| formula | space group | case | lab value | functional | remark | calculated electronic band gap [eV] |
|---|---|---|---|---|---|---|
| LiAuC<sub>2</sub> | P-6m2 | - | - | HSE | - | 2.1 |
| aluminum tantalate (AlTaO<sub>4</sub>) | I4<sub>1</sub>/a | - | - | r²SCAN | - | 4.1 |
| TlBiF<sub>4</sub> | P2<sub>1</sub>/m | - | - | G0W0 with spin-orbit coupling | - | 5.7 |
| magnesium metasilicate (MgSiO<sub>3</sub>) | C2/m | +2.25% uniaxial strain along [010] | unstrained MgSiO3 (enstatite, Pbca): band gap 8.8 eV (300 K, normal-incidence specular reflectance) | r2SCAN+D3(BJ)-ATM | - | 5.3 |
| Pr4Pt16B3 | Pmm2 | - | - | r2SCAN+rVV10 | 4f levels left out | 0.0 |
| NaTlO<sub>2</sub> | R-3m | -3% biaxial strain in the (0001) plane, other dimensions held | - | LDA | - | 0.7 |
| Zr<sub>3</sub>Pd<sub>3</sub>Bi<sub>4</sub> | I-43d | - | - | HSE | - | 0.8 |
| Ti<sub>2</sub>CO<sub>2</sub> | R-3m | - | - | vdW-DF3-opt2 | - | 0.2 |
| magnesium oxide (MgO) | - | -1.2% biaxial strain in the (001) plane | unstrained MgO (rock salt, Fm-3m): band gap 7.7 eV | HSE06@PBE | - | 6.6 |
| Ca<sub>3</sub>Co<sub>2</sub>O<sub>6</sub> | C2/c | - | Ca3Co2O6 (R-3c): band gap 1.55 eV (film, 100 nm, optical absorption) | r2SCAN+U | - | 1.4 |
| stannite copper cadmium tin selenide | - | at 1 GPa | Cu2CdSnSe4 (stannite, I-42m) at ambient pressure: band gap 0.94 eV (300 K, direct, average or recommended value) | HSE | - | 0.3 |
| double perovskite Cs<sub>2</sub>KScCl<sub>6</sub> | - | - | - | HSE | - | 5.7 |
| MgBe<sub>5</sub>SiC<sub>4</sub> | P-42m | - | - | r²SCAN | - | 1.2 |
| (NH<sub>4</sub>)<sub>2</sub>CuBr<sub>3</sub> | Pnma | - | - | HSE | - | 3.6 |
| AlBNP | P3m1 | -1.5% uniaxial strain along [1-100] | - | GW (G0W0 from PBE) | - | 1.9 |
| magnesium metaborate (MgB<sub>2</sub>O<sub>4</sub>) | P2<sub>1</sub> | - | - | r2SCAN0 | - | 9.2 |
| AgScS2 | C2221 | - | - | G0W0 with spin-orbit coupling | - | 2.2 |
| ordered Mg<sub>0.5</sub>Zn<sub>0.5</sub>O | P-6m2 | -1% biaxial strain in the (0001) plane | Mg0.5Zn0.5O (alloy, P63mc): band gap 4.5 eV (film) | HSE06@PBE | - | 3.1 |
| RhAuBi<sub>2</sub> | P-3m1 | - | - | r²SCAN | - | 0.0 |
| YGaS<sub>2</sub> | R-3m | - | - | HSE | - | 1.6 |
| bismuth oxyselenide (Bi<sub>2</sub>O<sub>2</sub>Se) | I4/mmm | (100)-oriented surface, 3.9 Å film | - | r²SCAN | - | 1.9 |
| aluminum arsenide (AlAs) | - | -0.8% uniaxial strain along [001] | unstrained AlAs (zinc blende, F-43m): band gap 2.2 eV (300 K) | HSE06@PBE | - | 2.0 |
| YLuCl6 | C2 | +0.5% uniaxial strain along [100] | - | LDA | - | 4.5 |
| Rb<sub>2</sub>OTe | P31m | - | - | an optimally tuned hybrid with spin-orbit coupling | - | 4.3 |
| orthorhombic Li2AuAlAs2 | Ibam, No. 72 | - | - | HSE06 with spin-orbit coupling | - | 0.8 |
| ordered Mg<sub>2.5</sub>Zn<sub>0.5</sub>Bi<sub>2</sub> | P3m1 | - | - | HSE06+D3 | - | 0.0 |
| lanthanum diarsenide (LaAs<sub>2</sub>) | P2<sub>1</sub>/c | - | - | HSE | - | 0.4 |
| silicon carbide (SiC) | Cmmm | +4.5% shear strain between [010] and [100] | unstrained SiC (P63mc): band gap 3.33 eV (optical) | GFN1-xTB (tight binding) | - | 0.0 |
| cubic strontium fluoride | - | +1.5% biaxial strain in the (110) plane | - | GW (G0W0 from PBEsol) | - | 10.1 |
| CdIBr | Pmmn | - | - | HSE | - | 3.0 |
| potassium lanthanum sulfide (KLaS<sub>2</sub>) | R-3m | - | KLaS2 (R-3m): band gap 3.82 eV (doped, band edge in photoluminescence excitation) | HSE06@PBE | - | 3.5 |
| platinum(II) iodide (PtI<sub>2</sub>) | R-3 | - | - | r2SCAN+D4 | - | 1.2 |